Computed values

LiBH4·H2O [P2_1/c, #14], (001) facet, terminated by O over H, from the bulk band edges / HSE06 hybrid DFT / E_vac − E_VBM 8.54 eV
α-beryllium sulfate / r2SCAN meta-GGA (remark: signs depend on the cell's orientation) / linear EO (Pockels) coefficient r63 -0.56 pm/V / linear EO (Pockels) coefficient r41 -0.51 pm/V / linear EO (Pockels) coefficient r13 -0.34 pm/V / linear EO (Pockels) coefficient r51 -0.24 pm/V
Ca3Pt2P3 [Cmcm, #63] / r2SCAN meta-GGA / Fermi-level DOS projected onto Ca 3d orbitals (per eV per Ca atom) 0.16 / Fermi-level DOS projected onto Pt 5d orbitals (per eV per Pt atom) 0.25 / Fermi-level DOS projected onto P 3p orbitals (per eV per P atom) 0.29
CuMgVO4 [Cmcm, #63] / r2SCAN meta-GGA / S11 at 0 K 5.49 1/TPa / S22 at 0 K 7.34 1/TPa / S33 at 0 K 6.91 1/TPa / S12 at 0 K -1.47 1/TPa / S13 at 0 K -0.92 1/TPa / S23 at 0 K -3.47 1/TPa
Sr3Ga2Al3 [P6_3/mmc, #194] / r2SCAN meta-GGA / imaginary dielectric function ε2 (interband only) at 0.5 eV 37 / imaginary dielectric function ε2 (interband only) at 0.75 eV 22 / imaginary dielectric function ε2 (interband only) at 1 eV 27 / imaginary dielectric function ε2 (interband only) at 1.25 eV 27 / imaginary dielectric function ε2 (interband only) at 1.5 eV 24 / imaginary dielectric function ε2 (interband only) at 2 eV 23
Ti2MoCN2 [I4/mmm, #139] / PET-OMAD-S (machine-learned potential) / lowest q = 0 optical phonon frequency ν_opt (minus sign if imaginary) 146.7 cm-1
lanthanum ferrite (LaFeO3) [R-3c, #167], spins parallel / PBEsol+U / highest spin magnetic moment among all atomic sites 3.939 Bohr magnetons [expt.: LaFeO3 (orthorhombic perovskite, Pnma): ordered moment = 4.6 μB (for Fe)]
Fe2Co13 [I4/mmm, #139] / r2SCAN meta-GGA / theoretical density 8.76 g/cm^3 / atomisation energy per atom 4.78 eV per atom / DOS at the Fermi level 0.76 per eV per atom
Ba3DyPu2O9 [P-3m1, #164] / r2SCAN meta-GGA / total magnetic moment μ_tot excluding 4f electrons 0.00 μB per formula unit
CrZrSbO6 [P-31c, #163], (2-1-14) facet / r2SCAN+U / surface energy 1.51 J m-2
Rb3Ag2F9 [P-3m1, #164] / r2SCAN meta-GGA / dNN(Ag–F) 2.02 angstrom / dNN(Rb–F) 2.98 angstrom
CrCu3 [Pm-3m, #221] / HSE06 hybrid DFT (remark: not the ground state) / lowest q = 0 optical phonon frequency ν_opt (minus sign if imaginary) 145.8 cm-1
LaCuAuIn [F-43m] / r2SCAN meta-GGA / cell volume per atom 21.9 Å³/atom
Cu (110) [Fm-3m] on top of AlNbO4 (001) [C2/m] / r2SCAN+rVV10 (remark: this method failed a lab check: work of separation) / ideal work of separation (W_sep) 0.804 J m-2
Ti3AuCN [P-3m1] / r2SCAN meta-GGA / ωp 2.16 eV / root-mean-square Fermi velocity 2.91 ×10⁵ m/s / ρ0 × λ 33.4 ×10⁻¹⁶ Ω m² / min. plasma freq. 1.79 eV / largest principal plasma frequency 2.32 eV / electrical resistivity times electron mean free path (ρ·λ) for transport along the best axis 28.9 ×10⁻¹⁶ Ω m²
Ni3AuSn2 [P6/mmm] / DFT (PBEsol) (remark: without LO-TO splitting) / highest optical phonon frequency at Γ 262 cm-1
Y2V2O7 [Fd-3m, #227] / PBEsol+DMFT / max. long-lived d moment (PM state) 0.986 Bohr magnetons / maximum equal-time d-shell moment 1.522 Bohr magnetons
TiTa2Ru3 [P4/mmm] / r2SCAN meta-GGA / shear modulus G 90.0 GPa / elastic modulus 242 GPa / Poisson's ratio (μ) 0.34 / theoretical density 12.9 g/cm^3 / inverse volume compressibility 254 GPa / universal anisotropy index A^U 0.17
BaCuSi2P3 [P2_1/m, #11], p-type carriers / r2SCAN + SOC (remark: The undoped crystal's own electrons and holes change the coefficient by 10 μV/K or more up to 10¹⁸ per cm³ at 900 K, and the second set's often at heavier doping and lower temperature too. Those values hang on the gap, and on giving electrons and holes the same relaxation time. r2SCAN usually makes a gap too narrow. HSE06 gives these bands a gap of 1.13 eV) / thermoelectric power at 900 K and a carrier density of 1e+18 cm⁻³ 299 μV/K / thermoelectric power at 900 K and a carrier density of 1e+19 cm⁻³ 417 μV/K / thermoelectric power at 900 K and a carrier density of 1e+20 cm⁻³ 234 μV/K / thermoelectric power at 900 K and a carrier density of 1e+21 cm⁻³ 87 μV/K
MoO2F [P3_121, #152] / r2SCAN+rVV10 / ΔHf -2.38 eV per atom
SrPdPb3 [I4mm] / HSE06 hybrid DFT / incompressibility 51 GPa
Nb2W2O11 [R-3m, #166], two-dimensional crystal, 2 layers / r2SCAN+rVV10 / cleavage energy 0.60 J m-2
Bi6NpO12 [R-3, #148] / HSE06 hybrid DFT / calculated bandgap 3.17 eV
Hf3NbZn8 [P3m1] / r2SCAN meta-GGA / Bader partial charge averaged over Hf sites 1.16 e / Bader partial charge averaged over Nb sites 0.49 e / Bader partial charge averaged over Zn sites -0.49 e
HfPd9Zn2 [P4/mmm, #123], Mg at the Zn position, 1 in 4 / BEEF-vdW / DOS within ~0.4 eV of EF 0.817 states/eV per atom
GeAsP [C2, #5], at 300 K / r2SCAN+rVV10 / κ-weighted median phonon group velocity for transport along the least conductive direction 1.1 km s⁻¹ / median τ of heat-carrying phonons along the direction of lowest κ 66 ps
monoclinic zirconia, Si at the Zr position next to Sr at the Zr position / HSE06 hybrid DFT (remark: a level of Si_Zr–Sr_Zr may be missing) / metastable trap level Et − Ev (−1/−2) 1.31 eV / metastable trap depth Ec − Et (−1/−2) 3.89 eV
SrCa7 [Fm-3m, #225] / r2SCAN meta-GGA / Vzz(Sr) 0.00 ×10²¹ V/m²
RaSrSiS4 [P2_1/m, #11] / r2SCAN+rVV10 / Vzz(Ra) 12.9 ×10²¹ V/m² / quadrupole asymmetry parameter for radium 0.27 / Vzz(Sr) -4.12 ×10²¹ V/m² / quadrupole asymmetry parameter for strontium 0.66 / Sr quadrupolar coupling constant CQ (absolute value) 30.4 MHz / highest Sr NQR frequency 4.88 MHz
TbNiGa4 [Cmcm, #63] / r2SCAN meta-GGA / ε1 at 633 nm -3.2 / imaginary permittivity ε″ at 633 nm 27
Ba2UZnO6 [Fm-3m, #225] / DFT (PBEsol) / theoretical density 7.699 g/cm^3 / average distance from each atom to its closest neighbor 2.250 angstrom / a 8.347 angstrom / mean distance between the zinc site and the 6 closest atoms 2.102 angstrom [expt.: a = 8.397 Å (experimental value quoted from Galasso)]
rhombohedral antimony telluride / r2SCAN meta-GGA (remark: of the electrons alone, at long wavelengths) / n 5.52 / refractive index anisotropy (Δn) 1.92 [expt.: refractive index = 9 (trigonal)]